Computed values

Formula & Symmetry & Case & Functional & Remark & Result & observed \\
\hline
La2CoGe3 & Fmmm & - & r2SCAN meta-GGA & - & N(E_F) 0.21 per eV per atom & - \\
Pt2Sn3 & P63/mmc, #194 & - & r2SCAN meta-GGA & - & absorption cross section per unit volume of a small sphere in water from 400 to 700 nm 12 μm²/μm³; absorption cross section per unit volume of a small sphere in water from 700 to 1350 nm 4.9 μm²/μm³ & - \\
Sc3MgPd2 & P4/mmm, #123 & - & r2SCAN meta-GGA & metallic, and in good metals electrons carry most of the heat & K/G 2.18; longitudinal wave velocity 4.93 km/s; sound velocity v_T (shear mode) 2.63 km/s; mean sound speed 2.94 km/s; Debye temperature (Θ_D) 325 K; κ_L,min 0.78 W/m-K & - \\
SrMg3Zn & P21/m, #11 & - & r2SCAN meta-GGA & elastically unstable & elastic tensor component C44 5.1 GPa; elastic tensor component C55 25.4 GPa; elastic tensor component C66 0.3 GPa; elastic tensor component C15 -0.3 GPa; elastic tensor component C25 -4.1 GPa; elastic tensor component C35 3.9 GPa & - \\
In2GeS4 & Pnma, #62 & Sn substitutional on In (Sn_In), Wyckoff 4c, x = 0.07, y = 0.25, z = 0.1, in the chemical potential limit that most favors the defect & r2SCAN with HSE06 band edges & - & defect formation energy ΔH_D,q (q = +1, E_F = E_V) -0.27 eV; defect formation energy ΔH_D,q (q = -1, E_F = E_V) 1.72 eV & - \\
Ga5P4Sb & Cm & - & mBEEF & doubtful & reciprocal of the direction-averaged inverse hole effective mass 0.301 m0 & - \\
Ag2CdGeS4 & I-4, #82 & (001) biaxial strain, ε = +1.5% & DD-RSH-CAM & - & computed E_g (direct) 2.454 eV & unstrained Ag2CdGeS4 (Pna21): band gap 2.32 eV (UV/vis/NIR diffuse reflectance) \\
K4OBr2 & I4/mmm, #139 & (1 0 0)-oriented surface, slab thickness = 12.8 Å & PBEsol+D3 & - & surface electron affinity (EA) 1.14 eV & - \\
amorphous In2O3 & - & C interstitial (C_i) & HSE06 hybrid DFT & this method failed its lab check; a learned potential made the glass; often metastable & CTL standard deviation across sites, (+4/+2), relative to E_VBM 0.23 eV & - \\
LaGaAsBi & C2221, #20 & - & PET-MAD-S 1.6 (machine-learned potential) & - & formation enthalpy -0.81 eV per atom & - \\
BeHg3Te3S & R3m, #160 & - & PET-OMat-S (machine-learned potential) & - & bulk modulus B 39 GPa & - \\
Gd2OsIrP2O2 & P-4m2, #115 & - & r2SCAN meta-GGA & - & gadolinium electric field gradient (V_zz) 10.9 ×10²¹ V/m²; electric field gradient asymmetry η at the gadolinium nucleus 0.11; magnitude of the Gd quadrupole coupling constant 334 MHz; highest Gd NQR frequency 167 MHz; phosphorus electric field gradient (V_zz) -4.09 ×10²¹ V/m²; electric field gradient asymmetry η at the phosphorus nucleus 0.63 & - \\
Sc2TiN3 & I4/mmm, #139 & - & r2SCAN meta-GGA & - & elastic tensor component C11 476 GPa; elastic tensor component C12 113 GPa; elastic tensor component C13 114 GPa; elastic tensor component C33 481 GPa; elastic tensor component C44 188 GPa; elastic tensor component C66 179 GPa & - \\
SbAs3Te6 & Cm & - & r2SCAN+rVV10 & - & net magnetic moment μ 0.00 μB per atom & - \\
TbMgIn & P-62m, #189 & - & r2SCAN meta-GGA & - & volume 25.4 Å3/atom & - \\
CsTlCO3 & C2/m, #12 & - & r2SCAN meta-GGA & - & electron effective mass along b 0.55 m0; m_n* at 14° to the bc-plane normal 1.6 m0; electron mass 14° off the c-axis 6.4 m0 & - \\
FrK2PtO2 & Pnnm, #58 & - & HSE06 hybrid DFT & - & computed E_g^dir 1.64 eV & - \\
LaNiZn4 & P-6m2, #187 & - & r2SCAN meta-GGA & - & number of 5d electrons per lanthanum atom in filled states 3.1; centroid of the occupied La 5d PDOS (E_F = 0) -2.17 eV; number of 4f electrons per lanthanum atom in filled states 0.2; centroid of the occupied La 4f PDOS (E_F = 0) -1.62 eV; number of 3d electrons per nickel atom in filled states 9.0; centroid of the occupied Ni 3d PDOS (E_F = 0) -1.56 eV & - \\
CaSnO3/KxAg1−xTaO3 (x = 0.5) heterojunction on a (001) KTa0.25Nb0.75O3 substrate & - & - & a dielectric-dependent hybrid + spin-orbit coupling & - & valence band offset ΔE_v (positive if lower in K0.5Ag0.5TaO3) -0.859 eV; computed E_g(CaSnO3) 4.801 eV; computed E_g(K0.5Ag0.5TaO3) 3.577 eV & - \\
Hf2Ga & P63/mmc, #194 & - & r2SCAN meta-GGA & - & CIE 1976 lightness 75; a* 1; b* (CIELAB color) -2; C* value in CIELAB color space 2 & - \\
Ca2GaRhO5 & Cmc21, #36 & - & r2SCAN meta-GGA & - & average Ca Bader charge 1.58 e; average Ga Bader charge 1.91 e; average Rh Bader charge 1.26 e; average O Bader charge -1.26 e & - \\
Ga4AlSb3As2 & Imm2, #44 & - & vdW-DF3-opt2 & doubtful: it includes the strain energy of another functional's geometry & formation enthalpy -0.20 eV per atom & - \\
La4B2N5 & C2/m, #12 & (1 1 1)-oriented surface & r2SCAN meta-GGA & - & surface energy per unit area 1.09 J/m^2 & - \\
cubic diamond (C) & - & P–H defect pair (P_C–H_i) & r2SCAN meta-GGA & - & (+/0) CTL above the VBM 1.22 eV & - \\